Crystal	Space group	Case	Functional	Remark	Result	lab value
Ag₂ZrTeO₆	R-3, no. 148	hole carriers	HSE06+SOC	-	Seebeck coefficient at 300 K and a carrier concentration of 1e+18 cm⁻³ 736 uV/K; Seebeck coefficient at 300 K and a carrier concentration of 1e+19 cm⁻³ 537 uV/K; Seebeck coefficient at 300 K and a carrier concentration of 1e+20 cm⁻³ 341 uV/K; Seebeck coefficient at 300 K and a carrier concentration of 1e+21 cm⁻³ 157 uV/K	-
Bi2WO6	C2/m	-4.5% uniaxial strain along [010]	AK13	doubtful	hole effective mass mh* harmonically averaged over directions 2.792 m₀	-
interface of MgS with ZnTe₀.₃₇₅S₀.₆₂₅ grown on GaAs(110)	-	-	HSE06+SOC	-	CBO (ZnTe0.375S0.625 relative to MgS) -0.537 eV; VBO (MgS relative to ZnTe0.375S0.625) -2.008 eV; computed band gap of MgS 4.532 eV; computed band gap of ZnTe0.375S0.625 1.987 eV	-
SrCuAlTe3	P21/m	-	r2SCAN+rVV10	-	energy above the convex hull 93 meV/atom; cohesive energy (E_coh) 3.74 eV atom⁻¹; crystallographic density Dx 5.67 g/cm^3; E_form (SOC) -0.844 eV atom⁻¹	-
Ti₂Ta₂Mo	C2/m, no. 12	-	r²SCAN	-	total DOS at the Fermi energy calculated with SOC 1.13 per eV per atom	-
CoSi₂(111)/tetragonal PbTiO₃(100) stack	-	-	r2SCAN+rVV10 with HSE06 band edges	this method failed a lab check: a barrier's change between two metals on one substrate	Schottky barrier to the conduction band 0.39 eV; Schottky barrier to the valence band 2.47 eV	-
CsYS4	P4/nbm	-	r2SCAN+rVV10	-	avg. Bader vol. (Cs) 36.6 Å³; avg. Bader vol. (Y) 14.2 Å³; avg. Bader vol. (S) 25.0 Å³	-
Zr₃Pd₄Sb₄	I-42m, no. 121	-	r2SCAN+D3(BJ)	-	computed largest spacing between adjacent energy levels near the Fermi level 0.822 eV; computed highest occupied to lowest unoccupied eigenvalue gap 0.822 eV	-
CdPd(CN)6	Fm-3m	-	r²SCAN	-	effective mass of electrons 3.20 m₀	-
calcium metagermanate perovskite	Pnma, no. 62	-	r2SCAN+D3	-	elastic constant C33 355 GPa; elastic constant C44 136 GPa; elastic constant C66 152 GPa	-
film of LaZn₅(11-21) on Mg₂SiO₄(010)	-	-	r2SCAN+rVV10	-	d_min (film–substrate) 2.07 angstrom; interfacial dipole 0.289 eV	-
HfZrO₄ (hafnium zirconate)	P2₁/c, no. 14	at 300 K	r²SCAN	-	median mean free path of heat-carrying phonons 32 nm; median speed of heat-carrying phonons 3.4 km/s; τ_median of heat-conducting phonons 10 ps	-
WCrRh6	P4/mmm	-	r²SCAN	-	W-site Vzz -1.75 ×10²¹ V/m²; tungsten electric field gradient (EFG) asymmetry parameter 0.00; Cr-site Vzz 0.17 ×10²¹ V/m²; chromium electric field gradient (EFG) asymmetry parameter 0.00; absolute value of eQV_zz/h at the chromium nucleus 0.630 MHz; highest Cr NQR frequency 0.315 MHz	-
full-Heusler Co₂MnAl	-	-	r²SCAN	-	atomic volume 11.3 Å3/atom	-
Be₄SiC₃	I-4m2, no. 119	-	HSE06	-	computed smallest direct gap 2.60 eV	-
arsenopyrite-type iridium dinitride	-	-	CHGNet 0.3.0 (machine-learned potential)	doubtful	atomic volume 9.3 Å3/atom	-
kyawthuite (bismuth antimonate)	-	-	r2SCANh	without LO-TO splitting	top zone-centre optical mode 800 cm-1	highest zone-centre phonon = 783 cm⁻¹ (powder, Raman)
Cu₂HgSnTe₂S₂	C2, no. 5	-	r2SCAN+rVV10	-	electron occupation of the 3d subshell per copper atom 9.8; occupied Cu 3d band center relative to the Fermi level -2.23 eV; electron occupation of the 5d subshell per mercury atom 10; occupied Hg 5d band center relative to the Fermi level -7.42 eV; electron occupation of the 5s subshell per tin atom 1.4; occupied Sn 5s band center relative to the Fermi level -8.51 eV	-
Ba₂IrZnO₆	Fm-3m, no. 225	Cl_{O}, 1 in 18	r²SCAN	not the ground state	lattice constant a 8.199 angstrom; avg. dopant–NN distance (2 neighbors) 2.356 angstrom; volumetric strain based on volume per atom 3.864 %	-
Ca2Pd3Si5	Ibam	-	r²SCAN	-	distance between the nearest palladium and silicon atoms 2.41 angstrom; distance between the nearest calcium and silicon atoms 3.08 angstrom	-
Nb₂Si	I4/mcm, no. 140	-	r²SCAN	-	real part of the dielectric constant at a wavelength of 633 nm 4.5; ε″(633 nm) 27	-
Sb₂Te₃/SnSe₂ bilayer	-	-	HSE06 with r2SCAN's spin-orbit shift	unreliable, as it has next to no gap	computed band gap of SnSe₂ 1.45 eV; computed band gap of Sb₂Te₃ 0.718 eV	-
Au₉Zn₄	I4/m, no. 87	-	r²SCAN	-	Zn-site Vzz -2.07 ×10²¹ V/m²; zinc electric field gradient (EFG) asymmetry parameter 0.93; absolute value of eQV_zz/h at the zinc nucleus 6.12 MHz; highest Zn NQR frequency 1.64 MHz	-
Ca2YNbO6	C2/m	-	r2SCAN shifted to the HSE06 gap	-	long-wavelength limit of the optical refractive index n∞ 2.01; high-frequency dielectric constant ε∞ 4.04; n(589 nm) 2.06; long-wavelength birefringence 0.028; birefringence (λ = 589 nm) 0.032; Abbe number Vd 31	-
YBiO₃	Pnma, no. 62	at 300 K	r²SCAN	-	κL 4.7 W/(m K); lattice thermal conductivity without isotope scattering 4.8 W/(m K); lattice thermal conductivity κL for 100 nm grains 3.2 W/(m K); phononic thermal diffusivity 2.0 mm²/s; CV/V 2.34 MJ/(m³ K); anharmonic phonon line width in % of frequency (heat-capacity-weighted average) 2.2	-
HfRh₂Sn₂	Pmmn, no. 59	-	r²SCAN	-	B0 142 GPa	-
CH/PbFI bilayer	-	-	r2SCAN+rVV10	-	binding energy Eb 10.9 meV/Å^2; d_int 2.90 angstrom; interfacial dipole 0.0650 eV	-
CaTi(SO₄)₃	R3c, no. 161	-	r²SCAN	-	electron occupation of the 3d subshell per titanium atom 1.9; Ti 3d-band center vs. VBM (occupied states) -4.04 eV; electron occupation of the 3p subshell per sulfur atom 1.2; S 3p-band center vs. VBM (occupied states) -6.10 eV; electron occupation of the 2p subshell per oxygen atom 4.9; O 2p-band center vs. VBM (occupied states) -2.88 eV	-
La₂Sc₄Si₃O₂	I4/mmm, no. 139	-	r²SCAN	-	ρλ along the worst axis 64.9 ×10⁻¹⁶ Ω m²; current spin polarisation P 31 %	-
CoTiTaO₆	P4₂nm, no. 102	-	r2SCAN+U shifted to the HSE06 gap	-	long-wavelength limit of the optical refractive index n∞ 2.39; high-frequency dielectric constant ε∞ 5.72; n(589 nm) 2.51; long-wavelength birefringence 0.155; birefringence (λ = 589 nm) 0.172; Abbe number Vd 16	-
Ti₂V₁₁	R-3m, no. 166	-	r²SCAN	-	ΔEf 0.09 eV atom⁻¹	-
Ba₂CaS₃	P-3m1, no. 164	-	r2SCAN+rVV10	-	stiffness matrix element C11 84.2 GPa; stiffness matrix element C12 28.9 GPa; stiffness matrix element C13 36.4 GPa; stiffness matrix element C33 85.1 GPa; stiffness matrix element C44 39.5 GPa; stiffness matrix element C14 10.9 GPa	-